Computed values

At the HSE level, a random alloy of Cu2ZnSn0.5Ge0.5S4 (I-4) shows a calculated band gap with SOC of 1.55 eV and a calculated Eg bowing factor of 0.20 eV. When undoped Cu2ZnSn0.5Ge0.5S4 (alloy, I-4) is measured, the band gap is 1.94 eV (UV-vis diffuse reflectance).
According to r²SCAN+SOC, holes in the valence band of CuAlHfS4 (Imma) (remark: The undoped crystal's own electrons and holes change the coefficient by 10 μV/K or more up to 10¹⁹ per cm³ at 600 K and up to 10²⁰ at 900 K, and the second set's often at heavier doping and lower temperature too. Those values, of which some even have their sign reversed, hang on the gap, and on giving electrons and holes the same relaxation time. r2SCAN usually makes a gap too narrow. HSE06 gives these bands a gap of 1.08 eV) has a Seebeck coefficient at 600 K and a carrier concentration of 1e+18 cm⁻³ of 81 μV K⁻¹, a Seebeck coefficient at 600 K and a carrier concentration of 1e+19 cm⁻³ of 439 μV K⁻¹, a Seebeck coefficient at 600 K and a carrier concentration of 1e+20 cm⁻³ of 274 μV K⁻¹ and a Seebeck coefficient at 600 K and a carrier concentration of 1e+21 cm⁻³ of 104 μV K⁻¹.
At the r²SCAN level, the (101) surface of Hf3Pt3CuInSn2 (Imm2) shows a γ_surf of 1.6 J m⁻².
At the r²SCAN+rVV10 level, La3ZrAs4 (Cmmm) shows an electric field gradient Vzz at Zr of -2.01 ×10²¹ V/m², a zirconium electric field gradient (EFG) asymmetry parameter of 0.51, a size of the Zr NMR quadrupolar coupling CQ of 8.56 MHz and a Zr NQR frequency ν_NQR (highest line) of 2.45 MHz.